monoclinic Ir10 Ta1 W1 (No. 12) was studied in r²SCAN, where its E_f equals -0.35 eV atom⁻¹.

Within r²SCAN+rVV10, Cs2HgSBr6 (I4/mmm) is found to have an E_f of -1.00 eV atom⁻¹.

bcc vanadium was studied in r²SCAN, where its E_f equals 0.00 eV atom⁻¹.

tetragonal B1 Ba1 N1 O2 Pt1 Sr2 (No. 129) was studied in r²SCAN+rVV10, where its E_f equals -1.96 eV atom⁻¹.

hexagonal Ca2 Rh12 Si7 (No. 174) was studied in r²SCAN, where its E_f equals -0.92 eV atom⁻¹.

hexagonal Hf1 Nb3 S6 (No. 182) was studied in r²SCAN, where its E_f equals -1.43 eV atom⁻¹.

Within rev-vdW-DF2, 3R-molybdenum diselenide (No. 160) is found to have an E_f of -0.68 eV atom⁻¹. Experiment gives MoSe2 (P63/mmc) a formation enthalpy of -234.2 kJ/mol (powder, 298.15 K, fluorine-combustion calorimetry).

tetragonal ordered Ba₀.₂₅Sr₀.₅Ca₀.₂₅O (No. 123) was studied in SCAN+rVV10, where its E_f equals -3.00 eV atom⁻¹.

orthorhombic As2 Ca2 Eu2 O1 (No. 35) (2/2 SL) was studied in SevenNet-0 (machine-learned potential), where its E_f equals -1.71 eV atom⁻¹.

Within r²SCAN, TiTaNb2 (P4/mmm) is found to have an E_f of 0.05 eV atom⁻¹.

rhombohedral Mg2 N1 Sc1 (No. 166) was studied in PET-MAD-S 1.6 (machine-learned potential), where its E_f equals -0.40 eV atom⁻¹.

Within r²SCAN+U, monoclinic La1 Mn5 O13 Sr4 (No. 10) is found to have an E_f of -2.66 eV atom⁻¹.

Within optB86b-vdW, rhombohedral antimony triiodide (No. 148) is found to have an E_f of -0.33 eV atom⁻¹. Experiment gives it a formation enthalpy of -100.4 kJ/mol (hexagonal, 298 K).

rhombohedral Al2 O6 Sr1 Zr1 (No. 155) was studied in PBEsol, where its E_f equals -3.11 eV atom⁻¹.

monoclinic Mn1 Na1 O6 W1 Y1 (No. 4) was studied in r²SCAN+U, where its E_f equals -2.70 eV atom⁻¹.

Within r²SCAN+rVV10, trigonal As1 Se2 Tl1 Zr2 (No. 164) is found to have an E_f of -1.25 eV atom⁻¹.

monoclinic Ag1 Na1 Np1 S3 (No. 11) was studied in r²SCAN, where its E_f equals -1.36 eV atom⁻¹.

monoclinic Co3 F4 O2 (No. 14) was studied in r²SCAN+U, where its E_f equals -1.84 eV atom⁻¹.

tetragonal Au1 La1 Pt2 (No. 123) was studied in r²SCAN+D3(BJ)-ATM+SOC, where its E_f equals -0.75 eV atom⁻¹.

monoclinic Bi3 Se2 Te2 (No. 12) was studied in PET-MAD-S 1.6 (machine-learned potential), where its E_f equals -0.29 eV atom⁻¹.

tetragonal Al3 Co6 Mo1 Nb2 (No. 123) was studied in mBEEF (remark: doubtful: it includes the strain energy of another functional's geometry), where its E_f equals -0.35 eV atom⁻¹.

La2MgPt4Sb3 (P-4m2) was studied in r²SCAN, where its E_f equals -1.04 eV atom⁻¹.

orthorhombic Si3 Y3 Zn2 (No. 63) was studied in r²SCAN, where its E_f equals -0.68 eV atom⁻¹.

Within r²SCAN, monoclinic B3 Ge1 Rh6 (No. 11) is found to have an E_f of -0.37 eV atom⁻¹.

Within WC, Mo3B4 (Immm) is found to have an E_f of -0.47 eV atom⁻¹.

tetragonal ordered Cs₀.₅K₀.₅LiTe (No. 99) was studied in r²SCAN, where its E_f equals -1.26 eV atom⁻¹.

orthorhombic Nb1 Ta1 Zr1 (No. 74) was studied in r²SCAN, where its E_f equals 0.07 eV atom⁻¹.

Within r²SCAN+U, monoclinic La1 O6 Ti3 (No. 11) is found to have an E_f of -3.34 eV atom⁻¹.

orthorhombic Al2 Y1 Zn1 (No. 63) was studied in r²SCAN, where its E_f equals -0.40 eV atom⁻¹.

Within r²SCAN+U, ErCu3Fe4O12 (Im-3) is found to have an E_f of -1.57 eV atom⁻¹.

Ga3Ge (Pm-3m) was studied in r²SCAN, where its E_f equals 0.25 eV atom⁻¹.

Within PBEsol, CrRhPd6 (P4/mmm) (remark: doubtful) is found to have an E_f of 0.02 eV atom⁻¹.